compound & symmetry & method & result & experimental value \\
\hline
MnPd2Pt & #123 & DFT (r2SCAN) & net spin moment 0.0 Bohr magnetons per atom & - \\
WMoNiRu & Pmmm & DFT (r2SCAN) & incompressibility 292 GPa & - \\
SrLaCu4 & #47 & DFT (r2SCAN) & unscreened plasma frequency 4.52 eV; vF,rms 5.04 ×10⁵ m/s; ρ0 × λ 13.3 ×10⁻¹⁶ Ω m²; minimum plasma frequency 3.91 eV; ωp,max 4.97 eV; resistivity scaling figure of merit ρλ for the best axis 11.8 ×10⁻¹⁶ Ω m² & - \\
C5H13N3O3 & #2 & r²SCAN+rVV10 & volume per atom 9 Å3/atom & volume = 9.02 Å³/atom (120 K, diffraction) \\